Calculations on rhombohedral BaTiO3 (-1.6% axial strain in the [1-100] direction) with PBEsol yield a lowest optical-branch frequency at the BZ center (negative for an imaginary mode) of 124.0 cm^-1, a κ_l,avg (300 K) of 6.285 W m⁻¹ K⁻¹, a lattice thermal conductivity perpendicular to the c axis at room temperature of 6.608 W m⁻¹ K⁻¹, a phonon thermal conductivity along the c-axis at room temperature of 5.640 W m⁻¹ K⁻¹ and an average lattice thermal conductivity of the isotopically pure crystal at room temperature of 6.311 W m⁻¹ K⁻¹. In the lab, unstrained BaTiO3 (P4mm) shows a thermal conductivity of 4.8 W/(m K) (250 K), a thermal conductivity of 5.5 W/(m K) (in the basal plane, 300 K, steady state) and a thermal conductivity of 2.7 W/(m K) (single crystal, along c, 295 K, scanning thermal microscopy).

With r2SCAN+rVV10, we obtain for La6P2Te3S (#12) a La 5d projected DOS at the Fermi level (states/eV per La atom) of 0.61, a La 4f projected DOS at the Fermi level (states/eV per La atom) of 0.10, a P 3p projected DOS at the Fermi level (states/eV per P atom) of 0.056, a Te 5s projected DOS at the Fermi level (states/eV per Te atom) of 0.002, a Te 5p projected DOS at the Fermi level (states/eV per Te atom) of 0.068 and a S 3p projected DOS at the Fermi level (states/eV per S atom) of 0.035.

Calculations on cubic Sr3SnO (100) grown on rhombohedral Bi2Te3 (0001) with r2SCAN+rVV10 (remark: this method failed a lab check: work of separation) yield a work of separation per unit area of 1.33 J m-2.

Calculations on In3CrF6 (#128) with r2SCAN+U yield an average electron effective mass of 0.48 m_0.

Calculations on Cr3Mn5 (#65) with r2SCAN yield a spectral position of the reflectivity minimum of 600 nm and a reflectivity at the dip wavelength of 29 %.

With r2SCAN, we obtain for amorphous Al88Y6.4Ni5.6 (remark: a learned potential made the glass; this method failed its lab check) a total thermal conductivity λ at T = 100 K of 4.72 W m⁻¹ K⁻¹, a total thermal conductivity λ at T = 150 K of 6.93 W m⁻¹ K⁻¹, a total thermal conductivity λ at T = 200 K of 9.07 W m⁻¹ K⁻¹, a total thermal conductivity λ at T = 250 K of 11.2 W m⁻¹ K⁻¹, a total thermal conductivity λ at T = 400 K of 17.3 W m⁻¹ K⁻¹ and a total thermal conductivity λ at T = 500 K of 21.4 W m⁻¹ K⁻¹.

Calculations on alpha-Co (#194) with HSE06 (remark: doubtful: it relaxed to a cell whose proportions differ from the given one's by over 8%) yield a lowest optical-branch frequency at the BZ center (negative for an imaginary mode) of 58.58 cm^-1.

Calculations on cubic perovskite KMgH3 (100) deposited on cubic InP (100), fit 2 with r2SCAN+rVV10 with HSE06 band edges yield a valence band offset of KMgH3 with respect to InP of -0.951 eV and a conduction band offset of KMgH3 with respect to InP of 1.28 eV.